Computed values

In₄AsBi₃ (Pmm2) / SevenNet-l3i5 (machine-learned potential) / atomic volume 37.4 Å^3/atom
LaMgSi (I41md) / r2SCAN meta-GGA / atomic volume 25.6 Å^3/atom
Be₃MgPo₂Te₂ (P4̄m2) / r2SCAN+rVV10 / atomic volume 26.2 Å^3/atom
Co5Ni3 (I-4m2) / DFT (PBEsol) / atomic volume 10.4 Å^3/atom
ZnBe₃S₂Se₂ (R3m), -4.5% (0001) biaxial strain / PET-OMAD-S (machine-learned potential) / atomic volume 15.7 Å^3/atom
Ir₃CrLa₂As₄ (P4̄m2) / r2SCAN meta-GGA / atomic volume 19.0 Å^3/atom
TaCoTe₂ (P2₁/c) / r2SCAN+rVV10 / atomic volume 22.8 Å^3/atom; vs observed: volume = 22.21 Å³/atom (298 K, diffraction)
VTiN (P4/nmm) / r2SCAN meta-GGA / atomic volume 11.0 Å^3/atom
ordered Ge₁.₅Si₁.₅C (Pmm2), at 4.5 GPa / GFN1-xTB (tight binding) / atomic volume 16.5 Å^3/atom
HfURb₂S₆ (R3̄m) / r2SCAN+rVV10 / atomic volume 27.3 Å^3/atom
Pt₂NiFe (P4/mmm) / r2SCAN meta-GGA / atomic volume 13.5 Å^3/atom
PaCa₂Rb₃Se₆ (C2/m) / r2SCAN+rVV10 / atomic volume 30.9 Å^3/atom
Ni(NO3)2 (R-3) / r2SCAN+U+rVV10 / atomic volume 10.4 Å^3/atom; vs observed: Ni(NO3)2 (Pa-3): volume = 10.85 Å³/atom (diffraction)
CSe₂ (R3̄c) / rev-vdW-DF2 / atomic volume 28.9 Å^3/atom
Zn₂Cu₂Ca₃P₄ (P3̄m1) / r2SCAN meta-GGA / atomic volume 18.6 Å^3/atom; vs observed: volume = 18.71 Å³/atom (diffraction)
Sc2Se (P63/mmc) / DFT (PBEsol) / atomic volume 21.9 Å^3/atom
SnY₄TeSe₂ (P2/m) / r2SCAN+rVV10 / atomic volume 26.6 Å^3/atom
Zn₄Mg₉Sc₁₁ (Cmmm) / r2SCAN meta-GGA / atomic volume 21.8 Å^3/atom
La2YMg9 (R-3m) / r2SCAN meta-GGA / atomic volume 26.7 Å^3/atom
Ca3La3As2PS3 (Cm) / r2SCAN meta-GGA / atomic volume 26.6 Å^3/atom
Zr2Ti2Si3GeTe4 (C2) / DFT (PBEsol) / atomic volume 19.8 Å^3/atom
TiNb3Mn8 (Cm) / r2SCAN meta-GGA / atomic volume 14.5 Å^3/atom
Ga₄Zn₃Y (P4/mmm) / PET-OMat-S (machine-learned potential) / atomic volume 18.7 Å^3/atom
Zn₂Au₆Ge (C2/m) / r2SCAN meta-GGA / atomic volume 17.1 Å^3/atom